DFT results

With MACE-MPA-0+D3(BJ) (machine-learned potential), we obtain for ZrPtSSe3 in Pm, No. 6 a lowest zone-center optical phonon frequency (negative if imaginary) of 69.00 cm^-1. With DFT-r2SCAN, we obtain for MgNi3O7 in P-1, No. 2 a theoretical density of 4.54 g/cm³, an E_hull (compound itself excluded from the hull) of 74 meV/atom and a cohesive energy of the solid of 4.46 eV atom⁻¹. With DFT-r2SCAN, we obtain for Pd12Ga3Sb in P4/mmm, No. 123 a (ρλ)_max (worst transport axis) of 22.3 ×10⁻¹⁶ Ω m². With r2SCAN+U, we obtain for LiNbO3-type nickel titanate a Néel point of 19 K, a T_MFA of 26 K, a Curie-Weiss temperature θ_CW of -29 K, a spin-wave bandwidth of 7.3 meV, a maximum magnon velocity of 2.7 km s⁻¹ and a minimum spin-wave velocity of 1.6 km s⁻¹. Experimentally, NiTiO3 (R-3) has a Néel temperature of 23 K. Experimentally, NiTiO3 (ilmenite, R-3) has a Curie-Weiss temperature of -13 K (dc susceptibility). Experimentally, NiTiO3 (R-3) has a highest magnon energy of 3.7 meV (at 2.4 K, by inelastic neutron scattering, on a single crystal). Calculations on Ti5Pt3 in Cmmm, No. 65 with EAM (force field) yield a K_0 of 136 GPa. With r2SCAN+rVV10, we obtain for LaSe2 in Pma2 an a-axis hole mass m_h,a of 0.10 m0 and a hole effective mass along [010] of 0.27 m0. Calculations on Ti5MnIr6 in Immm, No. 71 with DFT-r2SCAN yield a Mn-projected spin moment magnitude from a calculation with spin-orbit coupling of 3.80 μB. Calculations on mobile holes (h⁺) in C6H6KNaO7 in P-1, No. 2 with HSE06 with spin–orbit coupling yield a maximum PF/τ at 300 K of 22 ×10¹⁰ W/(m K² s) and a maximum PF/τ at 600 K of 19 ×10¹⁰ W/(m K² s). Calculations on Ba2AuN in R-3m, No. 166 with r2SCAN and r2SCAN+rVV10 yield an optical dielectric constant of 11.2, an ionic part of the relative permittivity of 19.2, a refractive index n of 3.35, a Δn of 0.012, a sub-bandgap reflectance of 0.292 and an electronic polarizability of 20.3 Å³ per formula unit. Calculations on Cd3ZnTe3S in Pmm2, No. 25 (+2% axial strain in the [001] direction) with DFT-HSE06 yield a maximum first-shell S–neighbour separation r_max of 2.578 Å and an average transverse strain of -0.759 %. Calculations on YNiGa6 in P4/mmm, No. 123 with DFT-r2SCAN yield an ε_2^inter(3 eV) of 19 and an ε_2^inter(5 eV) of 8.4. Calculations on C12H11F3N6 in P-1, No. 2 with r2SCAN+rVV10 yield an n-type DOS effective mass of 13 m0, an effective density of states for electrons at T = 300 K of 1.2e+21 per cm³, a spacing of the two lowest CBs of 0.01 eV, an effective hole mass for density of states calculations of 19 m0, a N_V (300 K) of 2.1e+21 per cm³ and a splitting of the top two valence bands of 0.00 eV.